Computed values

Calculations on Cu2GeSeS2 (space group Imm2) with r²SCAN yield an Im ε_inter at ħω = 3 eV of 4.8 and an Im ε_inter at ħω = 5 eV of 7.1.
Calculations on intermetallic FeNi (space group Fd-3m) with r²SCAN yield a bulk modulus K of 190 GPa.
Calculations on In4Ga2Se5S (space group P3m1) with r²SCAN+D3(BJ) yield a conduction-band effective mass of 0.14 m₀.
Calculations on Cu2GaAlSe2S2 (space group C2) with r²SCAN yield a maximum e33 over all directions of 0.07 C/m2, a maximum longitudinal piezoelectric strain constant of 0.8 pC/N, a highest shear-mode piezoelectric charge coefficient of 1.6 pC/N, a magnitude of the hydrostatic piezoelectric coefficient dh of 0.1 pC/N, a maximum longitudinal piezoelectric voltage coefficient of 9.9 mV m/N and a highest thickness coupling coefficient k_t² of 0.0 %.
With MACE-MPA-0 (machine-learned potential), we obtain for CdGaAlSe3Te (space group P1) (remark: without LO-TO splitting) a highest phonon wavenumber at q = 0 (without LO–TO splitting) of 323 cm-1.
Calculations on Fe substituting for Ru (site 1 of 2) in Ru2RhCo5 (space group P3m1) (12.5% Fe) with PBEsol (remark: doubtful) yield a density of electronic states g(E) within roughly 0.4 eV on either side of the Fermi level of 1.155 states/eV per atom, a DOS spin polarization near EF of -10.05 %, a net magnetic moment of the simulation cell (spin only) of 23.3 μ_B and a largest atomic spin magnetic moment of 1.767 μ_B.
Calculations on Fr2AgSbI6 (space group Fm-3m) with HSE06 yield a calculated band gap Eg of 0.86 eV.
With r²SCAN+rVV10, we obtain for the (0001) surface of Ba5Bi3 (space group P63/mcm) (ending in half a plane of Ba over Ba3Bi3) a work function φ of 1.69 eV.
With PBEsol, we obtain for CsCl-type ZnZr a mean atomic volume of 17.9 Å³ per atom. In experiments on it, the volume is 18.56 Å³/atom (diffraction).
Calculations on the sodium barium scandium bromide NaBaScBr6 (space group P-31c) with r²SCAN+rVV10 yield an electric field gradient (EFG) Vzz at sodium nuclei of 0.136 ×10²¹ V/m², a Na quadrupolar asymmetry parameter ηQ of 0.00, an unsigned quadrupole coupling constant (QCC) of Na of 0.342 MHz, a highest-frequency Na NQR line of 0.171 MHz, an electric field gradient (EFG) Vzz at barium nuclei of 0.155 ×10²¹ V/m² and a Ba quadrupolar asymmetry parameter ηQ of 0.00.
With HSE06, we obtain for the bismuth gallium selenide BiGaSe3 (space group P2_1/m) a length of lattice vector a of 7.828 Å, a lattice parameter b of 3.922 Å, a unit cell dimension c of 10.23 Å, a ρ_calc of 5.452 g/cc, an average nearest-neighbour interatomic distance of 2.552 Å and a β (conventional cell) of 91.02 deg.
Calculations on the zirconium titanium palladium silicide ZrTiPd2Si2 (space group P-4m2) (100% unlike-species pairs, P-4m2 ordering) with PET-OMat-S (machine-learned potential) yield a mean atomic volume of 17.9 Å³ per atom.
With r²SCAN with spin–orbit coupling, we obtain for intermetallic NbMn2Al5 (space group I4/mmm) a Nb orbital moment for magnetization along the c axis of -0.007 μ_B and a μ_orb of Nb (spins ∥ a) of -0.007 μ_B.
With r²SCAN, we obtain for the magnesium cobalt manganese oxide MgCo3Mn6O16 (space group P3m1) (remark: not the ground state) a longitudinal sound speed in the polycrystalline material of 7.386 km/s, a transverse sound velocity vt of the polycrystalline aggregate of 3.847 km/s and a Debye temperature from elastic wave velocities of 593.0 K.
Calculations on Sc2TiSe4 (space group C2/m) with HSE06 yield a calculated band gap Eg of 1.05 eV.
With r²SCAN, we obtain for La2Ni4RhSb3 (space group P-4m2) an unscreened Drude plasma frequency ħω_p of 3.10 eV, a smallest principal Drude plasma energy ħω_p of 2.05 eV, an energy of the lowest-lying plasmon of 14.10 eV, a solar absorptance αs (opaque) of 47 %, a visible light transmittance of a 10 nm film of 31 % and an energy width ΔE of the hyperbolic window of 0.00 eV.
With SevenNet-0 (machine-learned potential), we obtain for Ca10N4SeS3 (space group P1) a mean atomic volume of 21.4 Å³ per atom.
Calculations on intermetallic Nb6WRh (space group I4/mmm) with r²SCAN yield an energy width ΔE of the hyperbolic window of 0.00 eV and a mean imaginary dielectric constant ε₂ due to interband transitions at wavelengths of 800 to 2500 nm of 65.
Calculations on C8H8AgN3O3 (space group P-1) with r²SCAN+rVV10 yield a dNN(O–H) of 0.98 Å, a dNN(C–H) of 1.08 Å, a dNN(C–O) of 1.25 Å, a shortest N–N bond length of 1.31 Å, a dNN(C–N) of 1.36 Å and a dNN(Ag–N) of 2.19 Å.
With r²SCAN+rVV10, we obtain for Rh(NH3)3Cl3 (space group P2_1/m) an electric field gradient (EFG) Vzz at rhodium nuclei of 0.61 ×10²¹ V/m² and a Rh quadrupolar asymmetry parameter ηQ of 0.71.
Calculations on Ba2HgSn (space group P4/mmm) with PBEsol yield a calculated band gap Eg of 0.00 eV.
With optB88-vdW, we obtain for the lanthanum nickel sulfide LaNi2S4 (space group I4_1/a) (opposite spins on successive (001) layers) a net spin moment of 0.00 μB per atom.
With r²SCAN, we obtain for intermetallic TaRuCo2 (space group P4/mmm) (uniaxial ε_[100] = +2.4%, ε⊥ = 0) (remark: without LO-TO splitting) a highest phonon wavenumber at q = 0 (without LO–TO splitting) of 229 cm-1.
Calculations on the sodium zinc tin sulfide Na2ZnSnS4 (space group I-42m) with LDA yield a conduction-band effective mass of 0.23 m₀.
Calculations on ordered Hf0.5Zr0.5O2 (space group P2_1/c) with HSE06 yield a calculated direct gap Eg^dir of 5.39 eV and a calculated energy gap including spin-orbit interaction of 5.38 eV.
With HSE06, we obtain for InBN2 (space group R3m) a mean atomic volume of 10.4 Å³ per atom.
With rVV10, we obtain for intermetallic Ir2Ag3 (space group R-3m) a calculated band gap Eg of 0.00 eV.
With r²SCAN+rVV10, we obtain for the thorium selenide ThSe2 (space group Pnma) (at T = 300 K) an intragranular κ_lat along the a axis (grain size 100 nm) of 1.4 W/m-K, a lattice thermal conductivity along the b axis within a single 100 nm grain of 1.3 W/m-K and a c-axis κph within one 100 nm crystallite of 1.2 W/m-K.
With r²SCAN, we obtain for the radium palladium hydride Ra2PdH6 (space group Cmce) an electron mass parallel to the c-axis of 0.37 m₀, a conduction-band effective mass along b of 0.55 m₀ and an electron effective mass along the a axis of 0.78 m₀.
With r²SCAN+U, we obtain for the copper nickel tin oxide CuNiSnO4 (space group Imma) an energy above the convex hull of 87 meV per atom, a ρ_calc of 6.45 g/cc and a formation enthalpy with spin-orbit coupling of -1.338 eV per atom.
With PBEsol, we obtain for intermetallic Li3Zn (space group P-6m2) a basal-plane resistivity scaling figure of merit (ρ0λ) of 8.571 10⁻¹⁶ Ω m² and a c-axis resistivity scaling figure of merit (ρ0λ) of 11.89 10⁻¹⁶ Ω m².
With r²SCAN, we obtain for ordered Ta0.25Nb0.75Ru (space group P4/mmm) an Im ε_inter at ħω = 3 eV of 30 and an Im ε_inter at ħω = 5 eV of 16.